DFT results

[DFT (r2SCAN)] Fe2RhPd5 (Pbam): distance to the convex hull = 31 meV atom⁻¹, energy of cohesion = 4.54 eV per atom, total density of states (TDOS) at E_F = 0.57 per eV per atom, bare Sommerfeld coefficient = 10.72 mJ/(mol K²), D_calc = 10.87 g/cm³
[DFT (r2SCAN)] CaSc(BO3)2 (R-3): heat capacity at 50 K and constant volume = 24 J/(mol K), heat capacity at 100 K and constant volume = 73 J/(mol K), heat capacity at 200 K and constant volume = 136 J/(mol K), heat capacity at 298 K and constant volume = 170 J/(mol K), heat capacity at 600 K and constant volume = 217 J/(mol K), heat capacity at 1000 K and constant volume = 236 J/(mol K)
[PBEsol+DMFT] TaNb2MoC4 (Cm): γ = 5.320 mJ/(mol K²)
[DFT (r2SCAN)] Pt2Ge3 (R-3c): distance to the convex hull = 97 meV atom⁻¹, energy of cohesion = 4.91 eV per atom, total density of states (TDOS) at E_F = 0.26 per eV per atom, bare Sommerfeld coefficient = 3.05 mJ/(mol K²), D_calc = 10.72 g/cm³, energy of formation including the spin-orbit interaction = -0.299 eV per atom
[first-order quasi-harmonic phonons in HSE06 (with r²SCAN's k-mesh correction)] LaTaO4 (C2/c): α_L (directional avg., 300 K, HSE06) = 10.4 ppm/K, Grüneisen γ (300 K, HSE06) = 1.74, (∂P/∂T)_V at room temperature (HSE06) = 4.04 MPa/K, Reuss bound on the bulk modulus at room temperature calculated with the HSE06 hybrid functional = 121.9 GPa, constant-pressure heat capacity C_p at room temperature (HSE06) = 118.2 J/(mol K), HSE06 volume at room temperature including vibrational effects = 13.92 Å^3/atom [expt.: LaTaO4 (Cmc21): volume 13.70 Å³/atom (diffraction); LaTaO4 (layered perovskite): linear thermal expansion coefficient 5.33 10⁻⁶/K (dilatometry)]
[DFT (PBEsol)] MgAl2B6 (R-3m): mean coefficient of linear thermal expansion at room temperature = 8.441 ppm/K, macroscopic Grüneisen parameter at room temperature = 1.507, heat capacity at constant pressure (300 K) = 141.84 J/(mol K), entropy at 298.15 K = 99.36 J/(mol K)
[DFT (r2SCAN)] LaSc2S3 (P-3m1): distance to the convex hull = 40 meV atom⁻¹, energy of cohesion = 5.66 eV per atom, total density of states (TDOS) at E_F = 0.55 per eV per atom, bare Sommerfeld coefficient = 7.74 mJ/(mol K²), D_calc = 4.48 g/cm³
[PET-OMAD-S (machine-learned potential)] SrCaMgAsBi (Cmc21): wavenumber of the lowest-lying optical phonon at the Brillouin zone centre (negative if imaginary) = 42.91 1/cm, mean coefficient of linear thermal expansion at room temperature = 16.89 ppm/K, macroscopic Grüneisen parameter at room temperature = 1.272, heat capacity at constant pressure (300 K) = 121.85 J/(mol K), entropy at 298.15 K = 198.45 J/(mol K)